{"formula": "Y12Co6Ga", "sg": "Im-3, no. 204", "xc": "r2SCAN", "electron count per formula unit in the interstitial region": 1.37}
{"formula": "Y4InGaO", "sg": "Cmcm, no. 63", "xc": "r2SCAN", "volume [Å³ per atom]": 24}
{"formula": "AgGaTe2", "sg": "P21/c", "xc": "HSE12", "computed bandgap [eV]": 1.6, "experiment": "AgGaTe2 (I-42d): band gap = 1.36 eV"}
{"formula": "Cu3TaTe2Se2", "sg": "Cmm2, no. 35", "case": "temperature: 600, bands: hse06, doping: 19", "xc": "Boltzmann transport at a constant relaxation time (r2SCAN's bands fitted to HSE06's, with spin-orbit coupling)", "Seebeck coefficient at 600 K and an electron concentration of 10¹⁹ cm⁻³ in the constant relaxation time approximation [uV/K]": -497, "conductivity effective mass m*c for 10¹⁹ cm⁻³ n-type doping at 600 K [mₑ]": 1.33, "Fermi surface complexity factor at an electron concentration of 10¹⁹ cm⁻³ and 600 K": 2.4, "peak thermoelectric power factor (PF) for electrons at 600 K with a constant relaxation time of 10 fs [μW/(cm K²)]": 29.6, "maximum n-type power factor along the best axis at 600 K (τ = 10 fs) [μW/(cm K²)]": 30.4, "peak σS² along the most favorable axis relative to σS² along the least favorable axis at equal n-type doping (600 K)": 1.0}
{"formula": "La2Ag2Sn", "sg": "Immm", "xc": "r2SCAN", "Vzz at the Sn nucleus [×10²¹ V/m²]": -7.67, "electric field gradient asymmetry η at the tin nucleus": 0.42}
{"formula": "Cu2CdSnSe3Te", "sg": "Cm, no. 8", "xc": "PET-OMAD-S+D3(BJ) (machine-learned potential)", "remark": "without LO-TO splitting", "highest-frequency Γ mode without LO–TO splitting [cm-1]": 228}
{"formula": "Cu3AsS4", "sg": "P-43m", "case": "Sc substituting for As, 1 in 4", "xc": "r2SCAN", "lattice parameter a [Å]": 5.274, "average nearest-neighbor distance at the 4-coordinate dopant site [Å]": 2.459, "volume change per atom [%]": 1.035}
{"formula": "Mg2TiTa2N6", "sg": "C2/m, no. 12", "xc": "r2SCAN", "Ti 3d electron count per atom (filled states)": 2.2, "mean energy of the filled titanium 3d states measured from the valence band edge [eV]": -3.33, "Ta 5d electron count per atom (filled states)": 2.6, "mean energy of the filled tantalum 5d states measured from the valence band edge [eV]": -4.09, "N 2p electron count per atom (filled states)": 4.3, "mean energy of the filled nitrogen 2p states measured from the valence band edge [eV]": -2.91}
{"formula": "Al3GaS4Se2", "sg": "Cm, no. 8", "xc": "HSE06", "mean distance d_avg of the 4 nearest atoms from the Ga site [Å]": 2.336}
{"formula": "Sr2GaSiP", "sg": "P21/m, no. 11", "case": "V_P", "xc": "DD-RSH-CAM", "remark": "further charges may be stable", "(1+/0) donor level above the valence band [eV]": 0.41, "donor ionization energy (1+/0) [eV]": 0.01}
{"formula": "B4NPSb2", "sg": "R3m, no. 160", "xc": "PBEsol", "volume [Å³ per atom]": 14}
{"formula": "(C16H17ONSe)(C16H17O2N)", "sg": "P1", "case": "(001) surface", "xc": "r2SCAN+D4", "surface energy [J/m^2]": 0.1}
{"formula": "Li2ZnSe2", "sg": "P3m1, no. 156", "xc": "r2SCAN+rVV10", "mean net atomic charge of Li from Bader analysis [e]": 0.89, "mean net atomic charge of Zn from Bader analysis [e]": 0.76, "mean net atomic charge of Se from Bader analysis [e]": -1.27}
{"formula": "NaPO3", "sg": "Pnma", "xc": "r2SCAN + SOC", "magnitude of the valence-band spin splitting [meV]": 0.00, "VB spin-splitting coefficient α [eV Å]": 0.00, "conduction-band spin splitting [meV]": 0.00, "conduction-band spin-splitting coefficient α [eV Å]": 0.00}
{"formula": "C19H16AuClN2", "sg": "Cc, no. 9", "xc": "HSE06", "computed minimum vertical gap between the valence and conduction bands [eV]": 3.73, "computed Eg (with SOC) [eV]": 3.68, "computed minimum direct band gap with spin-orbit coupling [eV]": 3.72}
{"formula": "BeTe1−xSex (x = 0.369)", "sg": "F-43m, no. 216", "case": "random alloy", "xc": "HSE06", "computed Eg (with SOC) [eV]": 2.54, "computed band-gap bowing [eV]": 0.89}